Computed values

| crystal | space group | case | theory | remark | result | lab value |
|---|---|---|---|---|---|---|
| K2PtRh2Se6 | C2/m, no. 12 | - | r2SCAN+rVV10 | - | mean K Bader volume 21.8 Å3; mean Pt Bader volume 18.0 Å3; mean Rh Bader volume 15.8 Å3; mean Se Bader volume 28.6 Å3 | - |
| V2TiReS8 | Pmm2, no. 25 | - | HSE06+D3(BJ) | - | atomic volume 16 A^3/atom | - |
| CaIrP | P213, no. 198 | cobalt on the iridium site, site fraction 1/8 | PBEsol | - | substitution energy E_sub 0.5 eV | - |
| BeZn3Te4 | P-43m, no. 215 | +1.5% (111) biaxial strain | PBEsol | - | static relative permittivity 11 | - |
| cubic MoC | Fm-3m | - | r2SCAN | - | bulk elastic modulus 347 GPa | - |
| Zr2Ni2IrPtAl2 | P-4m2 | - | r2SCAN | - | computed electronic band gap E_g with SOC included 0.00 eV | - |
| Hf3PtSe8 | P-3m1, no. 164 | +1.6% (0001) biaxial strain | HSE06+D3(BJ) | - | atomic volume 23 A^3/atom | - |
| MnPt6Cu | P4/mmm | - | r2SCAN | - | N(E_F) 0.81 per eV per atom | - |
| KAg2RhCl8 | P-1 | - | HSE06 | - | computed band gap 0.9 eV | - |
| tetragonal antiperovskite Li2HOCl | - | neutral vacant lithium site, 40 atoms per supercell | B3PW91 | - | computed largest spacing between adjacent energy levels near the Fermi level 6.434 eV; computed HOMO-LUMO gap 0.000 eV; net spin magnetization integrated over the cell 1 Bohr magnetons; maximum local spin moment 0.280 Bohr magnetons | - |
| SrMg5O6 | C2/m, no. 12 | - | Boltzmann equation in r2SCAN | - | fractional contribution of intermode tunnelling to κ_ph at T = 300 K from the phonon Boltzmann equation in r2SCAN 20.86 %; κ_L,max/κ_L,min at 300 K (r2SCAN, BTE) 1.61; r2SCAN BTE phonon thermal conductivity κ_ph in the direction of poorest heat conduction at 300 K 2.76 W m⁻¹ K⁻¹; mode-averaged phonon linewidth normalized by frequency at 300 K with the r2SCAN meta-GGA 4.4 %; average lattice thermal conductivity at 300 K (r2SCAN) 3.62 W m⁻¹ K⁻¹ | - |
| triclinic IrTe2 | P-1 | - | r2SCAN+rVV10 | metallic, and in good metals electrons carry most of the heat | bulk/shear modulus ratio 1.79; longitudinal wave speed c_L 3.26 km s⁻¹; shear wave velocity 1.85 km s⁻¹; mean sound velocity v_m 2.05 km s⁻¹; Debye temperature θ_D 211 K; lower limit of lattice thermal conductivity 0.46 W m⁻¹ K⁻¹ | IrTe2 (C2/m): Debye temperature = 240 K (polycrystal, calorimetric, low-temperature specific heat) |
| Hf3Ga5 | Cmcm, no. 63 | - | r2SCAN | - | real relative permittivity (n² − k²) at 633 nm 6.4; optical dielectric constant (imaginary part, 633 nm) 22 | - |
| Sr2Fe3Sb(PO4)6 | R3, no. 146 | - | HSE06 | - | computed smallest direct band-gap energy E_g,dir 4.00 eV; computed electronic band gap E_g with SOC included 3.99 eV | - |
| K2SrMnF6 | P21/c | - | r2SCAN+U | - | E above hull 44 meV/atom; ρ 3.33 g/cm3 | - |
| RbHoS2 | R-3m, no. 166 | - | r2SCAN+rVV10 | 4f levels left out | E above hull 0.0 meV/atom; ρ 4.92 g/cm3 | - |
| MnAu8In2 | Immm, no. 71 | - | r2SCAN | - | mean Mn Bader volume 11.1 Å3; mean Au Bader volume 20.0 Å3; mean In Bader volume 17.8 Å3 | - |
| PuCl5F | Imm2, no. 44 | - | r2SCAN+rVV10 | - | magnitude of the Pu spin magnetic moment with spin-orbit coupling 3.24 Bohr magnetons; net spin magnetisation including spin-orbit coupling 3.38 μB per formula unit | - |
| BaZnO2 | P3121 | - | r2SCAN | - | a 5.880 Å; cell parameter along the c axis 6.729 Å; ρ 5.803 g/cm3; avg. NN distance r_NN 2.105 Å; smallest first-neighbour distance of zinc 1.920 Å; maximum distance from Zn to its first-shell neighbors 2.024 Å | a = 5.886 Å (hexagonal, distorted low-quartz type) |
| Sr3Rh2O6 | R-3c, no. 167 | at a temperature of 600 K | r2SCAN | - | frequency at which the normalised accumulated lattice thermal conductivity for 100 nm crystallites reaches 50% 77 1/cm; frequency at which the normalised accumulated lattice thermal conductivity for 100 nm crystallites reaches 90% 240 1/cm | - |
| SrNiOS | P4/nmm, no. 129 | - | r2SCAN | without LO-TO splitting | maximum zone-center phonon frequency (no LO-TO splitting) 400 1/cm | - |
| Tb2MgNi6Al7Si2 | Cmmm, no. 65 | - | phonons alone in r2SCAN, at 300 K | - | electron mean free path λ at 300 K (r2SCAN) 12.6 nm | - |
| BaLaAl2Ge | Cmcm, no. 63 | - | r2SCAN | - | Ba 5d contribution to N(E_F) in states per eV per Ba atom 0.40; La 5d contribution to N(E_F) in states per eV per La atom 0.68; La 4f contribution to N(E_F) in states per eV per La atom 0.062; Al 3p contribution to N(E_F) in states per eV per Al atom 0.27; Ge 4s contribution to N(E_F) in states per eV per Ge atom 0.005; Ge 4p contribution to N(E_F) in states per eV per Ge atom 0.14 | - |
| Au2AlF5 | Immm | - | PBEsol | - | ΔE_f -1.8 eV atom⁻¹ | - |
| Ca3LaMg4 | P4/mmm, no. 123 | - | r2SCAN | - | lanthanum site moment 0.18 Bohr magnetons | - |
| W4Mo3 | C2/m | - | r2SCAN | - | average imaginary part of the interband relative permittivity (800–2500 nm) 23 | - |
| AgBi2CuO2S2 | P-4m2, no. 115 | - | r2SCAN | - | computed minimum direct band gap with spin-orbit coupling 0.71 eV | - |
| LaRhGa4 | Pmma | - | r2SCAN | - | Drude plasma frequency 2.55 eV; rms band velocity at the Fermi level 4.26 ×10⁵ m/s; ρλ 36.7 ×10⁻¹⁶ Ω m²; plasma frequency along the direction where it is lowest 2.25 eV; maximum Drude plasma frequency 2.79 eV; electrical resistivity times electron mean free path (ρ·λ) for transport along the best axis 28.4 ×10⁻¹⁶ Ω m² | - |
| ScTaC2 | R-3m | - | r2SCAN | - | reflectivity at 450 nm 41 %; reflectivity at 550 nm 44 %; reflectivity at 633 nm 45 %; reflectivity at 650 nm 46 % | - |
| hexagonal BN(0001) on top of hexagonal Ti(0001) | - | - | r2SCAN+rVV10 | this method missed its lab check | out-of-plane static ε_r of the film 3.26 | - |
| Cs2MnV2O6Cl2 | Cmm2, no. 35 | - | r2SCAN+U | - | net spin moment 0.0 μB per atom | - |
| normal spinel MgAl2O4 | - | - | PBE+D3 | - | ε_∞ 3.08 | electronic permittivity = 2.95 (square of refractive index, labelled sodium D line) |